DFT results

| crystal | symmetry | system | expt. | functional | bulk modulus [GPa] |
|---|---|---|---|---|---|
| BaNb2O4 | Pbcm | - | - | r²SCAN | 153 |
| α-B2O3 | P3121 | - | B2O3 (amorphous): bulk modulus 12.83 GPa (adiabatic, from measured elastic constants, Brillouin scattering) | r²SCAN | 52 |
| CeNiC₂ | Amm2 | - | - | r²SCAN | 140 |
| CaIr₄B₄ | P4₂/n | - | - | r²SCAN | 236 |
| Al₂Mo₃N₆ | P6₃/mcm | - | - | r2SCAN+rVV10 | 290 |
| Co₄IrNiAl₆ | P4mm | - | - | SevenNet-l3i5 (machine-learned potential) | 171 |
| LaTa₂O₅N | P2₁ | - | - | r²SCAN | 178 |
| Y4SiPTe2 | Imma | - | - | PET-OMAD-S (machine-learned potential) | 70 |
| Ti₂RuC | P6₃/mmc | - | - | r²SCAN | 217 |
| Ta4Nb4Mo3 | C2/m | - | - | r²SCAN | 207 |
| Bi₅Rh₂O₁₂ | C2/m | - | - | r²SCAN | 138 |
| Li₆BeO₄ | Pmmn | - | - | r²SCAN | 89 |
| Sc2Ni2Zn | P4/m | - | - | r²SCAN | 108 |
| MnGe₃O₈ | Cmmm | - | - | r²SCAN | 253 |
| BiInO2 | P63/mmc | - | - | r2SCAN+rVV10 | 130 |
| C₁₂H₂₄Cl₂CuMn₂N₄O₈ | P-1 | - | - | r2SCAN+rVV10 | 19 |
| La5YIn3 | P63/mcm | - | - | r²SCAN | 39 |
| TaMn | Pm-3m | - | - | PBEsol | 260 |
| ZrCo₂P₂ | P-3m1 | - | - | HSE06 | 199 |
| SiTeS | P-1 | - | - | r2SCAN+D4 | 14 |
| sulvanite-type Cu₃TaTe₄ | - | - | - | r2SCAN+rVV10 | 38 |
| Nb₂N₃ | P2₁/c | nonmagnetic calculation | Nb2N3 (Pnma): bulk modulus 300 GPa (compression in a diamond anvil cell) | r²SCAN | 323 |
| Li₄Ca₃Ge₂N₆ | C2/m | - | - | r²SCAN | 97 |
| edgarbaileyite (Hg₆Si₂O₇) | - | - | - | r²SCAN | 68 |
| In2Cr3O12 | P213 | - | - | r²SCAN | 42 |
| Sc₂AgAl | P4/mmm | - | - | r2SCAN+rVV10 | 87 |
| ordered InTe₀.₅S₀.₅ | R3m | - | - | PET-MAD-S 1.6 (machine-learned potential) | 43 |
| TaNb2B4 | Immm | - | - | r²SCAN | 291 |
| K₄PdPtH₄ | Cmmm | - | - | PET-MAD-S 1.6 (machine-learned potential) | 22 |
| MnFe₂Si₃ | Cmmm | at the lattice parameters of MnFe₂Ge₃ | - | r²SCAN | 80 |
| Pr₂Pd₂Cd | P4/mbm | - | - | r²SCAN | 77 |
| LuSe₂S | Cmcm | - | - | r2SCAN+rVV10 | 62 |